NbIr3 on AlGaN2(000-1); r2SCAN; interfacial energy σ: 2.10 J/m2
Y2RhIrGe2 [Pmc21]; r2SCAN; average interband ε₂ between 800 and 2500 nm: 25
YCu2As2O4Te2 [C2/m]; r2SCAN; ε2^inter(3 eV): 4.5; ε2^inter(5 eV): 6.7
NbIr [P4/mmm]; r2SCAN; ε2^inter(3 eV): 28; ε2^inter(5 eV): 14
LiSmO2 [P21/c], neutral oxygen monovacancy (V_{O}); r2SCAN (remark: 4f moments left out); vacancy-induced change in total magnetic moment: 0.00 μ_B
ZrRhZn2 [Pmmn]; r2SCAN; color coordinate L*: 79; colour parameter a*: -1; b*: 3; C* (CIELAB color): 3
ordered Pd2Sb0.5As0.5 [Cmc21]; r2SCAN; average QTAIM atomic volume of Pd: 16.5 Å^3; average QTAIM atomic volume of Sb: 17.0 Å^3; average QTAIM atomic volume of As: 16.4 Å^3
Hf4MnPd [P4/mmm]; r2SCAN+SOC; μ_orb of Mn (spins ∥ c): -0.069 μ_B; μ_orb of Pd (spins ∥ c): -0.001 μ_B; μ_orb of Pd (spins ∥ a): 0.005 μ_B
cubic boron monoarsenide (110) surface [F-43m]; r2SCAN; E_surf: 1.60 J/m2
Sc12Cu6Ga [Im-3]; r2SCAN; color coordinate L*: 80; colour parameter a*: -3; b*: 7; C* (CIELAB color): 7
Sr3As4 [Fdd2]; perturbation theory (r2SCAN); AMSET input high-frequency relative permittivity: 9.6
AgMg2AlSe4 [I-42m], beryllium on the aluminum site (Be_{Al}), in the growth that favours it most; r2SCAN+rVV10 with HSE06 band edges (remark: further charges may be stable); formation energy (EF = Eg/2): 0.44 eV
CaNi2AlSi [I-4m2]; HSE06; calculated band gap: 0.00 eV
non-crystalline AlSiOx (Al:Si = 56:44); r2SCAN+rVV10 (remark: a learned potential made the glass); amorphous limit of thermal conductivity (Cahill–Pohl) at 300 K: 1.3 W/m·K; κ_min (Cahill-Pohl, high-T limit): 1.6 W/m·K; vL: 7.00 km s⁻¹; shear wave speed: 3.97 km s⁻¹
double perovskite Sr2MgOsO6; r2SCAN; ε2^inter(3 eV): 5.8; ε2^inter(5 eV): 1.1
Na4NiRuO6 [C2]; r2SCAN+U; EFG Vzz (Ni): -3.69 ×10²¹ V/m²; Ni-site field-gradient asymmetry parameter: 0.10; Ni quadrupolar coupling magnitude: 14.5 MHz; highest-frequency Ni NQR line: 7.24 MHz; EFG Vzz (Ru): 3.50 ×10²¹ V/m²; Ru-site field-gradient asymmetry parameter: 0.73
barium magnesium tetrafluoride (100) surface [Cmc21], outermost layer BaMgF4, subsurface BaMgF4; r2SCAN; outward relaxation of surface Ba atoms relative to the slab center: -0.08 Å; outward relaxation of surface Mg atoms relative to the slab center: -0.16 Å
Gd5Lu3O12 [I212121], at 600 K; r2SCAN; κ_lat (a axis): 5.0 W/m·K; lattice thermal conductivity along [010]: 5.1 W/m·K; c-axis phonon thermal conductivity kph: 4.9 W/m·K
Be2C [Fm-3m]; r2SCAN0; formation enthalpy: -0.32 eV/atom [lab value: formation enthalpy -117.2 kJ/mol, or -0.4049 eV/atom (298 K)]
ZrTa3Sn2 [Fmm2]; PET-OMAD-S (machine-learned potential); formation enthalpy: 0.04 eV/atom
Sc3(SeO3)4F [P63]; r2SCAN; effective mass of electrons: 10.00 mₑ
rhombohedral perovskite barium cerium oxide, holes; HSE06+SOC; Seebeck coefficient α for a doping density of 1e+18/cm³ at 300 K: 530 μV K⁻¹; Seebeck coefficient α for a doping density of 1e+19/cm³ at 300 K: 336 μV K⁻¹; Seebeck coefficient α for a doping density of 1e+20/cm³ at 300 K: 171 μV K⁻¹; Seebeck coefficient α for a doping density of 1e+21/cm³ at 300 K: 92 μV K⁻¹
ordered GaAs0.75P0.25 [P-43m]; r2SCAN+rVV10; formation enthalpy: -0.45 eV/atom
TiSnPtS6 [R3], at 8 GPa; PET-MAD-S 1.6+D3(BJ) (machine-learned potential) (remark: without LO-TO splitting); highest phonon wavenumber at q = 0 (without LO–TO splitting): 370 cm⁻¹
AgInSbSe4 [Imma]; r2SCAN+rVV10 (remark: without LO-TO splitting); highest phonon wavenumber at q = 0 (without LO–TO splitting): 222 cm⁻¹
A15 V3Ir [Pm-3n], +4.5% shear strain between [110] and [001]; PBEsol; E_strained − E_unstrained: 9.245 meV per atom; tangential stress: 4.945 GPa
Ba2LuO4 [I4/mmm]; r2SCAN; Lu–O nearest-neighbor distance: 2.14 Å; Ba–O nearest-neighbor distance: 2.58 Å
Ir2Hg2B [Cmcm]; r2SCAN; formation enthalpy: 0.09 eV/atom
beta-CuCNS [R3m], -0.8% uniaxial strain along [11-20]; PBEsol; cell volume per atom: 16.6 A^3/atom [lab value: unstrained CuCNS (Pbca): volume 16.53 Å³/atom (diffraction)]
CaMgBi [I4/mmm]; r2SCAN; softest optical mode frequency at q = 0 (negative if unstable): 54.92 cm⁻¹
Gd2LuNi9 [R3m]; r2SCAN; magnetic moment: 0.16 Bohr magnetons per atom
non-crystalline TaSiOx (Ta:Si = 77:23); r2SCAN+rVV10 (remark: a learned potential made the glass; this method failed its lab check; its conductivities tend to be low); thermal conductivity (Allen-Feldman, 300 K): 0.625 W/m·K; thermal diffusivity D at T = 300 K: 0.303 mm²/s